Simulation summary

With r²SCAN, we obtain for In2NAs (P3m1) (+3% biaxial strain in the (10-10) plane) a lattice constant c of 6.760 Å, a density of 5.960 g/cm³, a mean distance to the nearest neighbour of 2.309 Å, a shortest distance from In to its first shell of neighbours of 2.193 Å, a longest distance from In to its first shell of neighbours of 2.351 Å and a strain normal to the (10-10) plane of -2.659 %.

Calculations on Au3Ta2 (I4/mmm, tetragonal) (-1% uniaxial strain along [100]) with r²SCAN yield a lattice constant c of 20.66 Å, a density of 18.24 g/cm³, a mean distance to the nearest neighbour of 2.868 Å, a shortest distance from Au to its first shell of neighbours of 2.865 Å, a longest distance from Au to its first shell of neighbours of 3.003 Å and a mean transverse strain of 0.324 %.

Calculations on MnBr2 (P-3m1, trigonal) with r²SCAN yield a lattice constant c of 6.512 Å. When MnBr2 (P-3m1) is measured, c = 6.271 Å (CdI2 type).

With r²SCAN, we obtain for a Hf substitutional on Nb (Hf_Nb) in VNbO5 (Pmn21, orthorhombic) (25% Hf) (remark: doubtful) a lattice constant c of 12.35 Å.

With r²SCAN, we obtain for cristobalite-type GeO2 (P41212, tetragonal) (+0.75% uniaxial strain along [100]) a lattice constant c of 7.102 Å, a density of 3.912 g/cm³, a mean distance to the nearest neighbour of 1.744 Å, a shortest distance from O to its first shell of neighbours of 1.744 Å, a longest distance from O to its first shell of neighbours of 1.746 Å and a mean transverse strain of -0.081 %. As measured, unstrained GeO2 (rutile, P42/mnm) has a density of 6.2777 g/cm³ (298 K, X-ray density). As measured, unstrained GeO2 (α-cristobalite type, P41212) has a = 4.99, c = 7.06 Å.

With r²SCAN, we obtain for ZnHgC4N4S4 (I-4, tetragonal) (remark: doubtful: two programs disagree under PBEsol) a lattice constant c of 4.597 Å. Experimentally, it has a = 11.08, c = 4.44 Å.

Calculations on GdCuOSe (P4/nmm) (+1.5% uniaxial strain along [100]) with GGA-PBEsol yield a lattice constant c of 8.506 Å, a density of 8.099 g/cm³, a mean distance to the nearest neighbour of 2.362 Å, a shortest distance from Se to its first shell of neighbours of 2.474 Å, a longest distance from Se to its first shell of neighbours of 2.482 Å and a mean transverse strain of -0.455 %. Experimentally, unstrained GdCuOSe (P4/nmm) has c = 8.743 Å.

Calculations on CaWMnP2 (I-4m2) (+1% uniaxial strain along [100]) with GGA-PBEsol yield a lattice constant c of 10.47 Å, a density of 7.004 g/cm³, a mean distance to the nearest neighbour of 2.505 Å, a shortest distance from W to its first shell of neighbours of 2.368 Å, a longest distance from W to its first shell of neighbours of 2.374 Å and a mean transverse strain of -0.425 %.